First-principles data

At the PET-OMat-S (machine-learned potential) level, L12 Pt<sub>3</sub>Pb in Pm-3m, no. 221 shows a Hill-averaged shear modulus G<sub>H</sub> of 40.28 GPa, an E<sub>Hill</sub> of 112.2 GPa, a C11 of 216.1 GPa, a C12 of 151.5 GPa, a C44 of 46.73 GPa and a ν<sub>H</sub> of 0.392.
At the DFT-PBEsol level, CaNiSi<sub>2</sub> in R-3m, no. 166 shows a lowest ω<sub>opt</sub>(Γ) (< 0 if imaginary) of 137.7 cm^-1.
According to DFT-r2SCAN, Na3CuAs3 in C2/m has a mean atoms-in-molecules (AIM) basin volume for Na of 9.5 Å3, a mean atoms-in-molecules (AIM) basin volume for Cu of 17.5 Å3 and a mean atoms-in-molecules (AIM) basin volume for As of 33.0 Å3.
According to DFT-HSE06, NiB (nickel monoboride) in Pnma, no. 62 (remark: doubtful: it includes the strain energy of another functional's geometry) has a relative energy vs. the Cmcm polymorph of 16.59 meV/atom.
At the r2SCAN shifted to the HSE06 gap level, mückeite (BiCuNiS<sub>3</sub>) shows an index of refraction for a-polarized light (589 nm) of 3.75, a n<sub>b</sub>(589 nm) of 4.72 and a refractive index along the c axis at 589 nm of 4.35.
According to DFT-r2SCAN, the (0 0 1) facet of SrBi<sub>2</sub>Ta<sub>2</sub>O<sub>9</sub> (SBT) in I4/mmm, no. 139 (top layer SrO, then 2 O and, on the other side, top layer 2 O, then Ta) has a surface energy averaged over both terminations of 1.21 J/m2, an occupied surface-state energy referenced to the valence band top of 1.02 eV, an unoccupied surface-state depth (E<sub>c</sub> − E<sub>ss</sub>) of 0.20 eV and an average of the principal surface stresses (mean of both faces, tension positive) of 3.4 N/m.
At the DFT-r2SCAN level, Na<sub>2</sub>TlInF<sub>6</sub> in R3, no. 146 shows a principal component of the electric field gradient at the thallium site of 9.28 ×10²¹ V/m², an asymmetry parameter of the electric field gradient at Tl of 0.00, a principal component of the electric field gradient at the indium site of 0.81 ×10²¹ V/m², an asymmetry parameter of the electric field gradient at In of 0.00, a modulus of the indium nuclear quadrupole coupling e²Qq/h of 15.1 MHz and a highest NQR transition frequency for In of 2.52 MHz.
According to r2SCAN + spin-orbit coupling, n-type conduction in LaAsO<sub>3</sub> in P2<sub>1</sub>/m, no. 11 has a max. power factor/τ (T = 300 K) of 8.5 ×10¹⁰ W/(m K² s), a max. power factor/τ (T = 600 K) of 21 ×10¹⁰ W/(m K² s) and a max. power factor/τ (T = 900 K) of 31 ×10¹⁰ W/(m K² s).
According to HSE06+BSE, BNbO<sub>4</sub> in F-43m, no. 216 ((001) in-plane biaxial strain of +2%, no out-of-plane cell relaxation) has an E<sub>b</sub> (lowest direct exciton) of 2.116 eV, a lowest optically allowed excitonic transition energy of 4.215 eV and a refractive index n at 589 nm with electron-hole interaction of 1.771.
At the DFT-r2SCAN level, TiNbP<sub>2</sub> in P-3m1, no. 164 shows a 3d-projected local density of states at the Fermi level per eV per titanium atom of 1.30, a 4d-projected local density of states at the Fermi level per eV per niobium atom of 0.94 and a 3p-projected local density of states at the Fermi level per eV per phosphorus atom of 0.075.
At the DFT-r2SCAN level, Y<sub>2</sub>NiIn<sub>2</sub>Sn<sub>4</sub> in Cmmm, no. 65 shows a lightness in the CIE L*a*b* color space of 78, an a* coordinate in CIELAB color space of 2, a b* (CIELAB color) of -1 and a CIELAB chroma C* of 3.
At the DFT-r2SCAN level, K<sub>2</sub>PtO<sub>2</sub> in Immm, no. 71 shows an effective hole mass parallel to a of 0.82 m_e and a m<sub>h</sub>* along b of 4.6 m_e.
According to DFT-r2SCAN, α-NbO2 in I41/a has a bulk modulus of 237 GPa. In the lab, it shows a bulk modulus of 236 GPa (distorted rutile (alpha), single crystal, ultrasonic measurements).
At the r2SCAN+rVV10 level, C14H9IN2 in P-1 shows a G of 4.3 GPa, an elastic modulus of 11.6 GPa, a Poisson's ratio σ of 0.35, a mass per unit volume of 1.91 g/cm³, a bulk modulus of 11.7 GPa and a universal elastic anisotropy (A<sub>U</sub>) of 3.0.
At the r2SCAN + spin-orbit coupling level, hole-type charge carriers in BaSb<sub>3</sub> in C2/m, no. 12 (remark: The undoped crystal's own electrons and holes change the coefficient by 10 μV/K or more up to 10²⁰ per cm³ at 300 K, up to 10²⁰ at 600 K and up to 10²¹ at 900 K, and the second set's often at heavier doping and lower temperature too. Those values, of which some even have their sign reversed, hang on the overlap, and on giving electrons and holes the same relaxation time. r2SCAN can close a real gap. HSE06 gives these bands no gap) shows a max. power factor/τ (T = 300 K) of 0.11 ×10¹⁰ W/(m K² s), a max. power factor/τ (T = 600 K) of 0.24 ×10¹⁰ W/(m K² s) and a max. power factor/τ (T = 900 K) of 0.51 ×10¹⁰ W/(m K² s).
According to DFT-HSE06, MgInCrO<sub>4</sub> in P4<sub>1</sub>22, no. 91 has a computed minimum vertical gap between the valence and conduction bands of 4.13 eV.
At the DFT-HSE06 level, a neutral silicon vacancy in Cr<sub>2</sub>Si<sub>2</sub>O<sub>7</sub> in C2/m, no. 12 (33 atoms/cell) (remark: not the ground state; doubtful) shows a computed largest eigenvalue gap in the neighborhood of the Fermi level of 1.336 eV, a computed HOMO-LUMO gap of 0.594 eV and a maximum spin magnetic moment on a single atom of 2.874 Bohr magnetons.
According to r2SCAN+U, Fe<sub>11</sub>O<sub>12</sub> in P-1, no. 2 has a magnetic moment per atom of 0.00 μ_B/atom.
At the DFT-r2SCAN level, the (111) surface of RhAsSe in P213 (remark: may be polar) shows a surface energy γ of 1.42 J/m2.
At the r2SCAN + spin-orbit coupling level, K3MnBr5 in I4/mcm shows a magnetocrystalline anisotropy constant of -0.051 MJ/m³ and a magnetic anisotropy ΔE of -0.091 meV per magnetic atom.
According to DFT-HSE06, KBaSnTaO<sub>6</sub> in F-43m, no. 216 has an atomic volume of 13.3 A^3/atom.
According to DFT-HSE06, FrLuF<sub>4</sub> in C2/c, no. 15 has a computed minimum vertical gap between the valence and conduction bands of 7.63 eV, a computed fundamental gap including spin–orbit effects of 7.33 eV and a computed minimum vertical band gap in the presence of SOC of 7.39 eV.
At the DFT-HSE06 level, BaLaPd2Ga2 in P-3m1 shows an E<sub>form</sub> of -0.81 eV/atom.
According to DFT-HSE06, ScInW<sub>2</sub>O<sub>8</sub> in P-3m1, no. 164 has a computed energy band gap of 4.75 eV.